First-principles data

crystal  symmetry  system  theory  remark  result  expt.
trigonal Ga₆In₂Se₇S  P3m1, no. 156  -0.5% biaxial strain in the (0001) plane  HSE06+D3(BJ)  -  lowest optical phonon at the zone centre (negative if imaginary) 13.91 cm⁻¹  -
tetragonal ZnAgHf  P4/nmm, no. 129  -  r2SCAN meta-GGA  -  density of states within about 0.2 eV of the Fermi level 0.468 states/eV per atom; Drude plasma energy (mean over directions) 4.598 eV; Drude plasma energy (in the basal plane) 4.650 eV; Drude plasma energy (along c) 4.493 eV; resistivity times mean free path, ρλ (mean over directions) 13.68 10⁻¹⁶ Ω m²; resistivity times mean free path, ρλ (in the basal plane) 13.11 10⁻¹⁶ Ω m²  -
InGaZnO4  R3m  +1.5% biaxial strain in the (10-10) plane  HSE06 hybrid DFT  -  lattice constant c 26.24 Å; density 6.264 g/cm³; mean distance to the nearest neighbour 1.996 Å; shortest distance from O to its first shell of neighbours 1.907 Å; longest distance from O to its first shell of neighbours 2.208 Å; strain normal to the (10-10) plane -1.506 %  InGaZnO4 (amorphous): density 5.9 g/cm³ (film, X-ray reflectivity)
monoclinic AuY₄AsTe₂  P2/m, no. 10  -  r2SCAN+rVV10  -  states at the Fermi level 0.62 per eV per atom  -
Nb2CrFe3  P63/mmc  -  r2SCAN meta-GGA  -  log moment slope with log volume 2.23; hydrostatic bulk modulus 172 GPa  -
tetragonal TaMgN₂  I4₁/amd, no. 141  -  r2SCAN meta-GGA  -  bulk modulus 263 GPa  -
monoclinic Ti₂K₆OS₆  P2₁/c, no. 14  -  r2SCAN with spin–orbit coupling  -  valence spin splitting 0.00 meV; valence spin splitting coefficient α 0.00 eV Å; conduction spin splitting 0.00 meV; conduction spin splitting coefficient α 0.00 eV Å  -
monoclinic NbSbO₅  C2/c, no. 15  (110) face  r2SCAN+rVV10  -  surface energy 1.14 J/m2  -
trigonal Pd₁₂Ba₂As₇  P-3, no. 147  -  r2SCAN meta-GGA  -  net moment 0.00 μB/atom  -
monoclinic Pa₂N₃H  C2/m, no. 12  -  r2SCAN shifted to the HSE06 gap  -  calculated onset above band gap 0.34 eV; onset of direct absorption at 10 per μm 3.01 eV; direct absorption at 589 nm 0.00 per μm; efficiency of an ideal solar cell 0.5 μm thick by direct absorption 6.9 %  -
orthorhombic AgYS₂  Pnma, no. 62  -  r2SCAN meta-GGA  -  hole mass (along a) 0.53 m_e; hole mass (along b) 0.73 m_e; hole mass (along c) 1.9 m_e  -
Ca6HfS8  Fm-3m  -  r2SCAN meta-GGA  -  energy of formation -2.34 eV/atom  -
orthorhombic Al₂Sr₃Si₂  Immm, no. 71  n-type conduction  r2SCAN with spin–orbit coupling  The undoped crystal's own electrons and holes change the coefficient by 10 μV/K or more up to 10²¹ per cm³ at 300 K, up to 10²¹ at 600 K and up to 10²¹ at 900 K, and the second set's often at heavier doping and lower temperature too. Those values hang on the overlap, and on giving electrons and holes the same relaxation time. r2SCAN can close a real gap. HSE06 gives these bands no gap  Seebeck coefficient at 900 K (doping 1e+18 per cm³) -9 μV/K; Seebeck coefficient at 900 K (doping 1e+19 per cm³) -9 μV/K; Seebeck coefficient at 900 K (doping 1e+21 per cm³) -7 μV/K  -
triclinic C₁₃H₁₁Cl₃O₂S₄Zn  P-1, no. 2  -  r2SCAN+rVV10  -  field gradient Vzz (Zn) -6.77 ×10²¹ V/m²; field gradient's asymmetry (Zn) 0.41; quadrupole coupling size (Zn) 20.0 MHz; highest NQR line (Zn) 5.81 MHz  -
Sr3RuCu2  P63/mcm  -  r2SCAN meta-GGA  -  calculated band gap 0.00 eV  -
Cs2NbOCl5  I4mm  -  HSE06 hybrid DFT  -  calculated least direct gap 3.39 eV; calculated band gap with spin-orbit coupling 3.29 eV  -
hexagonal pentavanadium trisilicide  -  -  r2SCAN meta-GGA  -  volume 13.1 Å³/atom  V5Si3 (I4/mcm): volume 13.21 Å³/atom (diffraction)
tetragonal ZnLi₂SiTe₄  I-4, no. 82  -  r2SCAN+rVV10  -  field gradient Vzz (Te) 46.9 ×10²¹ V/m²; field gradient's asymmetry (Te) 0.56  -
orthorhombic GeSi₉  Imm2, no. 44  -  GFN1-xTB (tight binding)  -  hole mass (harmonic mean over directions) 0.284 m_e  -
rhombohedral AgGdO₂  R-3m, no. 166  -  r2SCAN meta-GGA  -  volume 17.2 Å³/atom  -
monoclinic In₁₁AgSr  C2/m, no. 12  -  r2SCAN meta-GGA  -  permittivity at 633 nm (ε1) -32; permittivity at 633 nm (ε2) 25  -
LaP  P63/mmc  -  r2SCAN meta-GGA  -  shear modulus 44 GPa; Young's modulus 110 GPa  -
cubic MnRb₂GeCl₆  Fm-3m, no. 225  -  r2SCAN+U+rVV10 shifted to the HSE06 gap  -  refractive index at long wavelengths 1.92; electronic permittivity 3.68; refractive index at 589 nm 1.99; Abbe number 17; onset of direct absorption at 1 per μm 3.71 eV; calculated onset above band gap 0.28 eV  -
K2TeI4  I4/mmm  neutral K vacancy, 28-atom cell, from the pure elements  DFT (PBEsol)  -  defect formation energy 3.21 eV  -
hexagonal ZrS₂ (zirconium disulphide)  P6₃mc, no. 186  -  DFT-LDA  -  volume 21.2 Å³/atom  -
amorphous 46.2ZnO·18.3In₂O₃·35.5ZrO₂  -  -  r2SCAN meta-GGA  a learned potential made the glass  static dielectric constant 17.2  -
CaPtO3  Cmcm  at 600 K  r2SCAN meta-GGA  -  lattice thermal conductivity 12 W/(m K); isotopically pure lattice thermal conductivity 12 W/(m K); lattice thermal conductivity in 100 nm grains 9.2 W/(m K); lattice thermal diffusivity 3.7 mm²/s; isochoric heat capacity 3.36 MJ/(m³ K); heat capacity weighted anharmonic linewidth percent of frequency 1.6  -
VCrRh2  P4/mmm  -  r2SCAN meta-GGA  -  mean Bader charge (V) 1.11 e; mean Bader charge (Cr) 0.78 e; mean Bader charge (Rh) -0.94 e  -
orthorhombic ZnCdS₂  Pmc2₁, no. 26  (010) face, 20.6 Å film  DFT-LDA  doubtful: it includes the strain energy of another functional's geometry  surface energy 0.53 J/m2  -
tetragonal CoRuZrSc  P4mm, no. 99  -2.4% biaxial strain in the (100) plane  PET-OMat-S (machine-learned potential)  -  lowest optical phonon at the zone centre (negative if imaginary) 119.8 cm⁻¹  -
tetragonal Pb₄InAc₂Li₃  P-4m2, no. 115  -  r2SCAN meta-GGA  -  energy of formation -0.59 eV/atom  -
monoclinic Tc₂NiKO₈  C2/m, no. 12  -  r2SCAN+U  -  mean Bader charge (K) 0.90 e; mean Bader charge (Ni) 1.41 e; mean Bader charge (Tc) 2.50 e; mean Bader charge (O) -0.92 e  -